Computed values

| crystal | space group | case | observed | method | remark | result |
|---|---|---|---|---|---|---|
| WTi3C4 | Amm2, No. 38 | - | - | DFT-r2SCAN | - | frequency of the lowest Γ-point optical mode (negative values denote imaginary frequencies) 127.6 cm⁻¹ |
| ZrO2–La2O3–Al2O3–Nb2O5 glass (54 mol% ZrO2, 22.6 mol% La2O3, 18.2 mol% Al2O3, 5.1 mol% Nb2O5) | - | - | - | r2SCAN+rVV10 | a learned potential made the glass; this method failed its lab check; its conductivities tend to be low | κAF at 100 K 0.402 W/m·K; κAF at 150 K 0.569 W/m·K; κAF at 200 K 0.690 W/m·K; κAF at 250 K 0.776 W/m·K; κAF at 400 K 0.913 W/m·K; κAF at 500 K 0.955 W/m·K |
| AlTi4N3 | P63/mmc, No. 194 | - | shear modulus = 127 GPa (polycrystal, 295 K, ultrasonic pulse-echo), Young's modulus = 310 GPa (polycrystal, under 1 vol% TiN), Poisson's ratio = 0.22 (polycrystal, 295 K, ultrasonic pulse-echo) | B3LYP | - | effective isotropic shear modulus μ 150 GPa; E_iso 364 GPa; isotropic transverse contraction ratio 0.208; elastic stiffness c11 415 GPa; elastic stiffness c12 114 GPa; elastic stiffness c13 110 GPa |
| CaBr4 | P-1, No. 2 | - | - | r2SCAN+rVV10 | - | avg. Bader charge (Ca) 1.57 e; avg. Bader charge (Br) -0.39 e |
| Li4UO5 | I4/m, No. 87 | Nb incorporated on the U sublattice | - | DD-RSH-CAM | further charges may be stable | E(+/-) - E_VBM 2.08 eV; E_CBM - E(+/-) 3.73 eV |
| SnPt2MoTe8 | P2/m, No. 10 | - | - | r2SCAN+rVV10 | - | calculated bandgap energy 0.00 eV |
| Fe2CoNiB4 | Pm, No. 6 | Amm2 ordering | - | DFT-r2SCAN | - | lattice parameter a 2.885 angstrom; unit-cell edge length b 5.954 angstrom; cell parameter along the c axis 3.922 angstrom; density ρ 7.225 g/cm³; mean nearest-neighbour distance 1.954 angstrom |
| SrYAgTe3 | P21/m, No. 11 | - | - | r2SCAN+rVV10 | - | electron density-of-states effective mass 0.62 m_0; effective DOS Nc (T = 300 K) 1.2e+19 cm⁻³; E_CB2 − E_CB1 0.36 eV; hole eff. mass 0.58 m_0; hole DOS effective mass 0.98 m_0; effective DOS Nv (T = 300 K) 2.4e+19 cm⁻³ |
| SrIn2Se4 | Fddd | In on Sr's site, site 16f at 0.12 0.37 0.12 | - | r2SCAN+rVV10 with HSE06 band edges | further charges may be stable | unpaired-spin count for q = +1 0.00; unpaired-spin count for q = 0 1; unpaired-spin count for q = -1 0.00 |
| rock salt erbium phosphide | - | - | - | DFT-r2SCAN | - | Er-5d N(EF) per eV per Er atom 0.076; P-3p N(EF) per eV per P atom 0.078 |
| magnesium boron nitride (Mg3BN3) | P63/m, No. 176 | - | - | DFT-r2SCAN | - | phonon free energy at 50 K 91 meV/atom; phonon free energy at 100 K 91 meV/atom; phonon free energy at 200 K 86 meV/atom; phonon free energy at 298 K 77 meV/atom; phonon free energy at 600 K 15 meV/atom; phonon free energy at 1000 K -118 meV/atom |
| Cs6ZnTl6Ge6 | R-3, No. 148 | - | - | DFT-PBEsol | - | calculated bandgap energy 0.65 eV |
| HfPd5Al4 | P4/mmm, No. 123 | - | - | DFT-r2SCAN | - | net spin moment 0.00 μB/atom |
| CoSn3 | P21/m, No. 11 | - | - | DFT-r2SCAN | - | slope of ln(magnetic moment) vs. ln(volume) 3.25; incompressibility K 68.5 GPa |
| calcium tungstate (CaWO4) | P21/c, No. 14 | - | CaWO4 (I41/a): volume = 13.02 Å³/atom (298 K, diffraction) | DFT-r2SCAN | - | atomic volume 12.9 Å³ per atom |
| Rb2Na3Br5 | C2/m, No. 12 | - | - | r2SCAN+rVV10 | - | formation energy per atom -1.85 eV per atom |